compound & space group & case & method & remark & result & lab value \\
\hline
Ba$_{2}$Sc$_{2}$(B$_{2}$O$_{5}$)(BO$_{3}$)$_{2}$ & #15 & - & r2SCAN meta-GGA & - & Ba root mean square displacement (1D RMSD) at 0 K 0.039 angstrom; Sc root mean square displacement (1D RMSD) at 0 K 0.042 angstrom; B root mean square displacement (1D RMSD) at 0 K 0.053 angstrom; O root mean square displacement (1D RMSD) at 0 K 0.061 angstrom & - \\
Bi$_{2}$Cu$_{2}$InO$_{4}$Te$_{2}$ & #139 & - & r2SCAN+rVV10 & - & electric field gradient (EFG) V$_{zz}$ at oxygen nuclei 3.45 ×10²¹ V/m²; EFG asymmetry parameter η at the O site 0.84; O NQCC (absolute value) 2.14 MHz; highest NQR transition frequency for O 0.580 MHz; electric field gradient (EFG) V$_{zz}$ at tellurium nuclei -2.79 ×10²¹ V/m²; EFG asymmetry parameter η at the Te site 0.00 & - \\
YSc$_{3}$O$_{6}$(110) surface & #206 & ScO termination above O and Sc$_{2}$O$_{2}$, from the bulk band edges & HSE06 hybrid DFT & - & surface IP 6.51 eV & - \\
Na$_{2}$SrI$_{4}$ & #74 & - & r2SCAN+rVV10 & - & number of 5p electrons per iodine atom in filled states 5.7; occupied I 5p band centre relative to the VBM -0.94 eV & - \\
C$_{8}$H$_{16}$Cl$_{2}$N$_{4}$O$_{2}$ & #4 & - & HSE06 hybrid DFT & - & computed electronic band gap 4.79 eV & - \\
Mg$_{3}$YSc$_{3}$ & - & (0001) slab, approximately 13 Å thick, indexed in the ordered unit cell, with Cd on the outermost Mg sites & r2SCAN meta-GGA & - & work function Φ 3.77 eV & - \\
trigonal YScCo2Ge2 & P-3m1 & - & r2SCAN meta-GGA & - & imaginary part of the interband dielectric function at 3 eV 10; imaginary part of the interband dielectric function at 5 eV 9.6 & - \\
FeRh$_{5}$In$_{4}$ & #123 & - & r2SCAN meta-GGA & - & ρλ along the worst axis 35.4 ×10⁻¹⁶ Ω m² & - \\
YP$_{5}$ (yttrium pentaphosphide) & #11 & - & r2SCAN meta-GGA & - & first-neighbor distance r(P–P) 2.16 angstrom; minimum Y–P interatomic distance 2.94 angstrom & - \\
MgPt$_{5}$As & #123 & - & r2SCAN meta-GGA & - & volume-specific absorption cross-section σ$_{abs}$/V of a small sphere in H₂O (400–700 nm) 11 μm²/μm³; volume-specific absorption cross-section σ$_{abs}$/V of a small sphere in H₂O (700–1350 nm) 2.7 μm²/μm³ & - \\
Mo$_{2}$GaN & #194 & - & r2SCAN meta-GGA & - & computed electronic band gap 0.00 eV & - \\
Ra$_{3}$Tc$_{2}$O$_{7}$ & #139 & - & r2SCAN meta-GGA & - & electric field gradient (EFG) V$_{zz}$ at technetium nuclei -5.00 ×10²¹ V/m²; EFG asymmetry parameter η at the Tc site 0.00; Tc NQCC (absolute value) 15.6 MHz; highest NQR transition frequency for Tc 2.60 MHz & - \\
Sr$_{5}$Bi$_{2}$Te$_{2}$S$_{6}$ & #164 & at a temperature of 600 K & r2SCAN+rVV10 & - & median free path of the heat carriers 9.3 nm; median heat-carrier speed 1.7 km/s; thermal-conductivity-weighted median phonon lifetime 6.7 ps & - \\
AgIrS$_{2}$ & #11 & - & r2SCAN + spin-orbit coupling & The undoped crystal's own electrons and holes change the coefficient by 10 μV/K or more up to 10¹⁸ per cm³ at 900 K, and the second set's often at heavier doping and lower temperature too. Those values hang on the gap, and on giving electrons and holes the same relaxation time. r2SCAN usually makes a gap too narrow. HSE06 gives these bands a gap of 1.82 eV & σ/τ at zero doping and T = 600 K 0.00065 ×10¹⁸ per Ω m s; σ/τ at zero doping and T = 900 K 0.036 ×10¹⁸ per Ω m s & - \\
CaCu$_{2}$F$_{9}$ & #150 & - & r2SCAN meta-GGA & - & E(VB) − E(VB−1) in the spin channel of the valence-band maximum 0.05 eV & - \\
DyPS4 & I41/acd, #142 & missing S atom (VS), site 32g at 0.09 0.11 0.0 & r2SCAN with HSE06 band edges & further charges may be stable & zero-phonon line for electron capture in charge state +1 2.15 eV; d$_{FC}$ (electron capture, initial charge state +1) 0.97 eV; average phonon energy for electron capture in charge state +1 39 meV; lower bound on the electron–phonon coupling strength (Huang–Rhys S) for electron capture at defect charge +1 25.0; configuration-coordinate crossing-point barrier for electron capture by the +1 charge state 0.35 eV; photoluminescence peak energy for radiative recombination of a conduction-band electron with the defect in charge state +1 1.18 eV & - \\
CaPd$_{6}$Sb & #123 & - & r2SCAN meta-GGA & - & Sb NQCC (absolute value) 38.5 MHz; highest NQR transition frequency for Sb 11.6 MHz & - \\
BaMg$_{4}$Si$_{3}$ & #123 & holes & HSE06 + spin-orbit coupling & - & highest power factor normalised by the relaxation time at 300 K 18 ×10¹⁰ W/(m K² s); highest power factor normalised by the relaxation time at 600 K 48 ×10¹⁰ W/(m K² s); highest power factor normalised by the relaxation time at 900 K 68 ×10¹⁰ W/(m K² s) & - \\
AgNbS$_{3}$ & #63 & - & HSE06 + spin-orbit coupling & - & Seebeck coefficient S$_{a}$ of the undoped material at 300 K -85 μV K⁻¹; Seebeck coefficient S$_{a}$ of the undoped material at 600 K -36 μV K⁻¹; Seebeck coefficient S$_{a}$ of the undoped material at 900 K -27 μV K⁻¹; undoped b-axis Seebeck coefficient at 300 K -122 μV K⁻¹; undoped b-axis Seebeck coefficient at 600 K -58 μV K⁻¹; undoped b-axis Seebeck coefficient at 900 K -29 μV K⁻¹ & - \\
Os$_{2}$PO$_{5}$ & #141 & - & DFT (PBEsol) & - & density of states N(E) averaged over approximately E$_{F}$ ± 0.4 eV 0.109 states/eV per atom & - \\
Ba3BiSn2O9 & P-3m1 & - & r2SCAN meta-GGA & - & real part of the dielectric function at 633 nm 4.5; imaginary part of the dielectric function at 633 nm 0.12 & - \\
Sr$_{2}$FeHfO$_{6}$ & #225 & - & r2SCAN+U & - & reflectivity at 450 nm 11 %; reflectivity at 550 nm 6 %; reflectivity at 633 nm 6 %; reflectivity at 650 nm 6 % & - \\
MoRh$_{5}$Pt$_{2}$ & #55 & - & r2SCAN meta-GGA & - & electric field gradient (EFG) V$_{zz}$ at molybdenum nuclei 3.54 ×10²¹ V/m²; EFG asymmetry parameter η at the Mo site 0.51; Mo NQCC (absolute value) 1.88 MHz; highest NQR transition frequency for Mo 0.540 MHz & - \\
beta-magnesium orthosilicate & - & at a temperature of 600 K & r2SCAN meta-GGA & - & 50% thermal conductivity accumulation frequency 120 cm-1; 90% thermal conductivity accumulation frequency 285 cm-1 & - \\
Y$_{3}$Ag$_{2}$Si$_{4}$ & #12 & - & r2SCAN meta-GGA & - & Y-4d N(E$_{F}$) per eV per Y atom 0.70; Ag-4d N(E$_{F}$) per eV per Ag atom 0.047; Si-3p N(E$_{F}$) per eV per Si atom 0.13 & - \\
K$_{2}$LiPO$_{4}$ & #12 & - & r2SCAN meta-GGA & - & ∂E$_{g}$/∂p 144 meV/GPa; computed ∂E$_{g}$/∂(ln V) -7.12 eV; computed hydrostatic deformation potential of the lowest direct gap (dE/d ln V) -7.12 eV; K 49.5 GPa & - \\
YCuOSe & #129 & - & DD-RSH-CAM & - & computed width of the largest electronic gap close to E$_{F}$ 3.044 eV; computed gap between the highest occupied and lowest unoccupied levels 3.044 eV & optical gap 2.58 eV (tetragonal, powder, direct, diffuse reflection) \\
RuO(NO3)2 & C2/m & - & r2SCAN+rVV10 & - & calculated density 3.12 g/cc; energy relative to competing phases 11 meV/atom; cohesive energy 4.13 eV atom⁻¹ & - \\
chalcopyrite-type zinc germanium phosphide & - & - & r2SCAN meta-GGA & - & slope of ω(P) for the highest-energy phonon 6.1 cm-1/GPa; Grüneisen parameter γ$_{i}$ of the highest-wavenumber mode 1.31; minimum phonon Gruneisen parameter with a low-frequency cutoff of 50 cm-1 -0.6; bulk modulus 85 GPa & bulk modulus 79 GPa (energy-dispersive x-ray diffraction in a diamond anvil cell) \\
Rh$_{5}$Ir$_{3}$ & #123 & neutral Ir-site vacancy (VIr), at the Ir-rich extreme & r2SCAN meta-GGA & - & formation enthalpy 1.56 eV & - \\
BaIr2Cu & R3m & - & r2SCAN meta-GGA & - & volume-specific absorption cross-section σ$_{abs}$/V of a small sphere in H₂O (400–700 nm) 13 μm²/μm³; volume-specific absorption cross-section σ$_{abs}$/V of a small sphere in H₂O (700–1350 nm) 5.7 μm²/μm³ & - \\
NiPt$_{5}$Al$_{2}$ & #55 & - & r2SCAN meta-GGA & - & Fermi-level DOS including spin-orbit effects 0.48 per eV per atom; cohesive energy E$_{c}$ including the spin-orbit interaction 5.38 eV atom⁻¹ & - \\